Simulation summary

With PBEsol, we obtain for TiCd (P4/nmm, No. 129) a density of 7.32 g/cm³, an energy above competing phases of -9 meV/atom and a states at Fermi level of 0.61 per eV per atom.
Calculations on the neutral V_La defect (3-fold site) in La8Ge5Sn (I-4, No. 82) (28-atom cell) with HSE06 yield a density of states within about 0.4 eV of the Fermi level of 0.500 states/eV per atom.
Calculations on Ag2SiSe3 (Cc, No. 9) with r2SCAN+rVV10 yield a hole mass (at 3° from the normal to the bc plane) of 1.1 m_e, a hole mass (along b) of 2.5 m_e and a hole mass (at 3° from c) of 4.0 m_e.
Calculations on Be2SnGeAs4 (I-4, No. 82) (+2% biaxial strain in the (001) plane) with r²SCAN yield an energy relative to the unstrained cell of 6.833 meV/atom and a mean in-plane stress, positive in tension of 2.530 GPa.
With r²SCAN, we obtain for Y8As3PS3 (R-3m, No. 166) a volume of 24 Å³ per atom.
Calculations on holes in orthorhombic MoGe2 with r2SCAN+SOC (remark: The undoped crystal's own electrons and holes change the coefficient by 10 μV/K or more up to 10²¹ per cm³ at 300 K, up to 10²¹ at 600 K and up to 10²¹ at 900 K, and the second set's often at heavier doping and lower temperature too. Those values, of which some even have their sign reversed, hang on the overlap, and on giving electrons and holes the same relaxation time) yield a Seebeck coefficient at 900 K (doping 1e+18 per cm³) of -7 μV/K, a Seebeck coefficient at 900 K (doping 1e+19 per cm³) of -7 μV/K and a Seebeck coefficient at 900 K (doping 1e+21 per cm³) of 34 μV/K.
Calculations on demicheleite-(I) (BiSI) (Pnma, No. 62) with r2SCAN shifted to the HSE06 gap+SOC yield a theoretical onset above band gap of 0.03 eV, an onset of direct absorption at 10 per μm of 1.95 eV, a direct absorption at 589 nm of 15 per μm and an efficiency of an ideal solar cell 0.5 μm thick by direct absorption of 27.5 %.
Calculations on the N_O defect in La3GaO6 (Cmc2_1, No. 36) (site 4a at 0 0.45 0.7, in the growth that favours it most) with r2SCAN with HSE06 band edges yield a formation energy with Fermi level at valence band top (charge +3) of -2.48 eV, a formation energy with Fermi level at valence band top (charge +2) of -1.19 eV, a formation energy with Fermi level at valence band top (charge 0) of 2.24 eV and a formation energy with Fermi level at valence band top (charge -1) of 4.60 eV.
Calculations on Se on Zn's site in Zn2TeSe (I-42d) with HSE06 (remark: further charges may be stable) yield a transition level above valence band (+2/+1) of 0.11 eV, a transition level below conduction band (+2/+1) of 2.17 eV, a transition level above valence band (+1/0) of 0.26 eV, a transition level below conduction band (+1/0) of 2.02 eV, a transition level above valence band (0/-2) of 1.58 eV and a transition level below conduction band (0/-2) of 0.70 eV.
With r2SCAN+U, we obtain for CsU2(PO4)3 (P21/c) an electron density of states mass of 18 m_e, an effective density of conduction states at 300 K of 1.9e+21 per cm³, a distance to the next conduction band of its spin of 0.00 eV, a distance to the conduction bottom of the other spin of 0.87 eV, a hole mass of 47 m_e and a hole density of states mass of 11 m_e.
Calculations on Rb2U3RuO12 (R-3m, No. 166) with r²SCAN yield a distance to the next valence band of its spin of 0.52 eV.
With r2SCAN+rVV10, we obtain for a film of Ni3C(01-12) (R-3c) on TeO2(101) (P4_12_12) a shortest distance across of 1.86 Å and an interface dipole of -0.433 eV.
Calculations on Cu3Ge2Si3P6 (I-43m) with HSE06 yield a theoretical band gap of 1.0 eV.
With PBEsol, we obtain for BaCu2HfTe4 (I222) (remark: without LO-TO splitting) a top optical phonon of 240 cm⁻¹.
With r2SCAN+rVV10, we obtain for a-Ta–Zr–O (24 at.% Ta, 5.3 at.% Zr and 70.7 at.% O) (remark: a learned potential made the glass) a density of 7.28 g/cm³.
With HSE06, we obtain for YBiO3 (R-3, No. 148) (at 2 GPa) a theoretical smallest direct gap of 3.789 eV. In the lab, YBiO3 (defective fluorite-type cubic, Fm-3m) shows a smallest direct gap of 3.6 eV (film, spectroscopic ellipsometry and optical transmission).